Computed values

According to PBEsol+DMFT, triclinic AgMnO2 [No. 2] has a computed E_gap of 1.52 eV. Measurements on AgMnO2 (C2/m) find a band gap of 1.43 eV (powder, indirect optical transition). At the r²SCAN level, the (10-10) surface of Y5Sn3 [P63/mcm] (ending in YSn over Y and, on the other side, ending in Y over Y and Sn) shows a mean E_surf of 1.18 J/m² and a directionally averaged mean tensile surface stress f of 0.6 N/m. At the r2SCAN+U level, tetragonal SrLa2Fe2O7 [No. 107] shows a d ln M/d ln V of 0.12 and a bulk modulus B of 162 GPa. According to PBEsol, MnFe2Al3 [P4/mmm] has a unit cell dimension a of 2.850 Å, a lattice constant c of 8.756 Å, a volumetric mass density of 5.779 g/cm³ and a mean nearest-neighbour (NN) spacing of 2.463 Å. According to r²SCAN, the (001) surface plane of tetragonal CaRu2Al2B [No. 123] has a surface energy γ of 1.21 J/m². According to PET-MAD-S 1.6 (machine-learned potential), Ga6AsSb5 [C222] has a θD from the mean sound velocity of 260.7 K. At the r2SCAN+U level, trigonal BiCoSeO6 [No. 163] shows a splitting of the top two valence bands of 0.14 eV. At the r²SCAN level, the (110) surface plane of orthorhombic PdAu4In2 [No. 65] (top layer a half-occupied layer of Au, then AuIn) shows a mean in-plane tensile surface stress of 1.2 N/m.